Computed values

monoclinic Sr3Al2Ge2 (No. 12) was studied in r2SCAN, where its average interband dielectric loss factor ε″ over the 800–2500 nm band equals 12.
Within r²SCAN+rVV10, amorphous Al74Y15Ti11 oxide (remark: a learned potential made the glass; this method failed its lab check; its conductivities tend to be low) is found to have a thermal conductivity at 600 K from Allen-Feldman theory of 1.57 W/(m K).
trigonal InAl2N3 (No. 156) (+2.25% (10-10) biaxial strain) was studied in PBEsol (remark: without LO-TO splitting), where its maximum zone-center phonon frequency (no LO-TO splitting) equals 783 1/cm.
The Nb_Te defect in orthorhombic Te2SO7 (No. 31) was studied in DD-RSH-CAM, where its donor level (0/+1) above Ev equals 3.69 eV, its donor level (0/+1) below Ec equals 2.62 eV, its transition level (-3/0) above Ev equals 4.49 eV and its transition level (-3/0) below Ec equals 1.82 eV.
P213 RuSi(100) on P-3m1 BaMg2Bi2(10-11) was studied in r²SCAN+rVV10, where its ideal work of separation (W_sep) equals 1.58 J m⁻², its shortest nearest-neighbour distance across the interface equals 2.68 Å and its interface dipole (ID) equals 1.04 eV.
orthorhombic Ti6Mn5Ru (No. 71) was studied in r2SCAN, where its bulk resistivity times mean free path along the axis where the product is largest equals 12.5 ×10⁻¹⁶ Ω m² and its transport spin polarization Pt equals -24 %.
Within r2SCAN, trigonal Ca2RhIn6 (No. 164) is found to have a stiffness coefficient c11 of 84.1 GPa, a stiffness coefficient c12 of 37.4 GPa, a stiffness coefficient c13 of 51.5 GPa, a stiffness coefficient c33 of 66.4 GPa, a stiffness coefficient c44 of 16.5 GPa and a stiffness coefficient c14 of -0.2 GPa.
O'3-NaNiO2 (C2/m) was studied in PBE, where its V/N equals 10.2 Å³ per atom. In the lab, NaNiO2 (C2/m) shows a volume of 9.98 Å³/atom (diffraction).
monoclinic Li3Ca2NbO6 (No. 12) was studied in r²SCAN shifted to the HSE06 gap, where its photon energy at which the direct absorption coefficient reaches 1 μm⁻¹ equals 5.64 eV, its calculated absorption onset relative to the band gap equals 0.22 eV, its photon energy at which the direct absorption coefficient reaches 10 μm⁻¹ equals 5.74 eV, its linear absorption coefficient (direct transitions, 589 nm) equals 0.00 per μm and its ideal solar cell efficiency for a 0.5 μm thick absorber with direct absorption only equals 0.0 %.
Within PET-MAD-S 1.6 (machine-learned potential), Ga2AlP2As (Pmm2) is found to have a Debye temperature derived from elastic moduli of 403.8 K.
Within r²SCAN+rVV10 with HSE06 band edges, the Ho_Zr defect in CdI2-type ZrSe2 (defect formation energy minimized over growth conditions) is found to have a defect formation energy at the valence band maximum (q = 0) of 1.03 eV and a defect formation energy at the valence band maximum (q = -1) of 1.04 eV.
Within HSE06+D3, triclinic C10H16N2Se2 (No. 2) (P = 1 GPa) is found to have a calculated smallest direct gap of 3.534 eV.
Within PBEsol, monoclinic In8SnPb (No. 12) (-1.6% (010) biaxial strain) (remark: without LO-TO splitting) is found to have a maximum zone-center phonon frequency (no LO-TO splitting) of 117 1/cm.
Within r2SCAN, tetragonal NdNi2B2C (No. 139) is found to have an average atomic basin volume of neodymium from Bader analysis of 16.6 Å3, an average atomic basin volume of nickel from Bader analysis of 12.0 Å3, an average atomic basin volume of boron from Bader analysis of 6.6 Å3 and an average atomic basin volume of carbon from Bader analysis of 13.7 Å3.
The V_As[0] defect in cubic Ga8SbAs7 (No. 216) (Wyckoff position 24g (0.0, 0.25, 0.25), As-rich limit) was studied in r2SCAN, where its formation energy without structural relaxation equals 3.88 eV and its net magnetic moment change Δμ equals 1 Bohr magnetons.
The (213) facet of tetragonal NaGaH4 (No. 88) was studied in r2SCAN, where its surface energy γ equals 0.14 J m⁻².
tetragonal Hf2ZrRh (No. 123) (uniaxially strained by +0.8% along [110]) was studied in HSE06, where its lowest optical phonon frequency at Γ (imaginary shown as negative) equals 76.17 1/cm.
Within r2SCAN, orthorhombic MgZn2O3 (No. 44) (temperature: 600 K) is found to have an a-axis lattice thermal conductivity of a single 100 nm grain of 12 W/(m K), a lattice thermal conductivity along the b axis within a single 100 nm grain of 7.7 W/(m K) and a c-axis κph within one 100 nm crystallite of 8.2 W/(m K).
monoclinic SrICl (No. 11) was studied in r²SCAN+rVV10, where its hull distance equals 64 meV per atom, its energy of cohesion equals 3.98 eV atom⁻¹, its ρ equals 3.74 g/cm³ and its E_form (SOC) equals -2.398 eV atom⁻¹. In the lab, SrICl (phase not stated) shows a density of 4.1 g/cm³ (Eu2+-doped).
The H_i defect in wurtzite ZnS was studied in r²SCAN with HSE06 band edges, where its ZPL of the conduction-band-to-defect transition (initial charge state 0) equals 1.72 eV, its relaxation energy E_rel (electron capture, initial charge 0) equals 1.02 eV, its mean phonon energy Eph for capture of an electron by the 0 charge state equals 23 meV, its lower bound to the Huang-Rhys S factor for electron capture at a centre in charge state 0 equals 43.5, its classical ΔEb for nonradiative electron capture at charge 0 equals 0.12 eV and its Eem (radiative e⁻ capture, initial charge 0) equals 0.71 eV.
Within HSE06, triclinic Li2UMo2O10 (No. 2) is found to have an electronic part of the relative permittivity (εel) of 3.16, a n of 1.78, a birefringence δ of 0.202, a reflectance in the transparent region below the gap of 0.078 and an electronic contribution to the polarizability of 22.8 Å³ per formula unit.
The (100) facet of tetragonal Hf2Zn (No. 139) (9.6 Å thick film) was studied in r2SCAN, where its mean density of states in a window of roughly ±0.2 eV centred on EF equals 0.785 states/eV per atom.
hexagonal La2Ni2GeP (No. 187) was studied in r2SCAN, where its modulus of elasticity in shear equals 41.0 GPa, its Young's modulus E equals 109 GPa, its Poisson ratio equals 0.32, its ρ equals 6.84 g/cm³, its incompressibility K equals 102 GPa and its AU equals 0.15.
Within r²SCAN + spin-orbit coupling, valence-band holes in hexagonal LuPdAs (No. 189) (remark: The undoped crystal's own electrons and holes change the coefficient by 10 μV/K or more up to 10²⁰ per cm³ at 300 K, up to 10²¹ at 600 K and up to 10²¹ at 900 K, and the second set's often at heavier doping and lower temperature too. Those values, of which some even have their sign reversed, hang on the overlap, and on giving electrons and holes the same relaxation time. r2SCAN can close a real gap. HSE06 gives these bands no gap) is found to have a thermopower S with 1e+18 carriers/cm³ at 600 K of -1 uV/K, a thermopower S with 1e+19 carriers/cm³ at 600 K of -1 uV/K, a thermopower S with 1e+20 carriers/cm³ at 600 K of 5 uV/K and a thermopower S with 1e+21 carriers/cm³ at 600 K of 39 uV/K.